{"compound": "K6CaSi8", "space_group": "No. 205", "system": "spin-paired calculation", "method": "DFT-r2SCAN", "E_form [eV per atom]": -0.13}
{"compound": "CaLaMg2Ge2", "space_group": "No. 164", "method": "DFT-r2SCAN", "E_form [eV per atom]": -0.61}
{"compound": "Ba8PdPtP2", "space_group": "No. 12", "method": "DFT-PBEsol", "E_form [eV per atom]": -0.64}
{"compound": "Ni2IrPd", "space_group": "Pmmm", "method": "DFT-r2SCAN", "E_form [eV per atom]": 0.05}
{"compound": "ZrCuGa", "space_group": "P-6m2", "method": "DFT-PBEsol", "E_form [eV per atom]": -0.50}
{"compound": "CdGeTe2", "space_group": "No. 123", "method": "DFT-PBEsol", "E_form [eV per atom]": -0.17}
{"compound": "Pd4Ag2ZnHg", "space_group": "Pmmm", "system": "3 + 3 superlattice", "method": "SOGGA11", "E_form [eV per atom]": -0.24}
{"compound": "Mg6Sc6Zr2Ti", "space_group": "No. 69", "method": "mBEEF", "remark": "doubtful: it includes the strain energy of another functional's geometry", "E_form [eV per atom]": -0.03}
{"compound": "Ca10Bi4O3", "space_group": "No. 139", "method": "r2SCAN+rVV10", "E_form [eV per atom]": -1.75}
{"compound": "Y3Au2Si4", "space_group": "No. 12", "method": "DFT-r2SCAN", "E_form [eV per atom]": -0.88}
{"compound": "NiPt", "space_group": "P2", "method": "DFT-r2SCAN", "E_form [eV per atom]": -0.06, "lab value": "NiPt (P4/mmm): formation enthalpy = -19 kJ/mol (298 K, calorimetry)"}
{"compound": "D8m pentatungsten trisilicide", "method": "r2SCAN+rVV10", "E_form [eV per atom]": -0.17, "lab value": "formation enthalpy = -135.1 kJ/mol, or -0.175 eV/atom (tetragonal, 298 K)"}
{"compound": "Ca2RhPt3As4", "space_group": "No. 115", "method": "DFT-r2SCAN", "E_form [eV per atom]": -0.79}
{"compound": "LiSr2NSe", "space_group": "P4/mmm", "method": "DFT-PBEsol", "E_form [eV per atom]": -1.16}
{"compound": "La2YC2", "space_group": "No. 164", "method": "DFT-r2SCAN", "E_form [eV per atom]": -0.33}
{"compound": "La6SbAs2Te3", "space_group": "No. 12", "method": "r2SCAN+rVV10", "E_form [eV per atom]": -1.84}